Simulation summary

When TiV2MoO6 (R3) (-2.4% biaxial strain in the (11-20) plane) is calculated with DFT-r2SCAN (remark: doubtful), the average volume per atom is 10.3 Å3/atom. When BaAgCuTiSe4 (#82) is calculated with DFT-r2SCAN, the average volume per atom is 26.1 Å3/atom. We ran r²SCAN+rVV10 on MnH2Te2 (#12) and found that its average volume per atom is 22.8 Å3/atom. When Cs2CdTiO4 (I-4) is calculated with DFT-PBEsol, the average volume per atom is 19.8 Å3/atom. We ran MACE-MPA-0 (machine-learned potential) on Zn3PrBi2 (#164) and found that its average volume per atom is 24.3 Å3/atom. When Ga3AlP2As2 (#156) (+1.6% uniaxial strain along [1-100]) is calculated with optB88-vdW, the average volume per atom is 22.3 Å3/atom. When GaAl2P2Sb (I-4m2) is calculated with PET-OMat-S (machine-learned potential), the average volume per atom is 23.7 Å3/atom. When HfRh3In2 (Cmmm) is calculated with DFT-r2SCAN, the average volume per atom is 16.7 Å3/atom. We ran PET-OMAD-S (machine-learned potential) on Ca2RuGa3 (#194) and found that its average volume per atom is 18.7 Å3/atom. When molybdenum monoarsenide (#194) is calculated with DFT-r2SCAN, the average volume per atom is 16.2 Å3/atom. Experimentally, Cu3B7O13I (F-43c) has a volume of 9.05 Å³/atom (diffraction). We ran r²SCAN+U on Cu3B7O13I boracite and found that its average volume per atom is 9.0 Å3/atom. When K2NaInF6 (I4/m) is calculated with DFT-PBEsol, the average volume per atom is 15.6 Å3/atom. When Y2TeSeH2 (#187) is calculated with PET-OMat-S (machine-learned potential), the average volume per atom is 18.1 Å3/atom. Experiment gives Sr3GeO (Pnma) a volume of 25.73 Å³/atom (diffraction). When Sr3GeO (#74) is calculated with DFT-HSE06, the average volume per atom is 25.8 Å3/atom. When SrCaPd2Ga4Si2 (#5) is calculated with DFT-PBEsol, the average volume per atom is 18.4 Å3/atom. When CaPt2In3 (#224) is calculated with DFT-r2SCAN, the average volume per atom is 23.2 Å3/atom.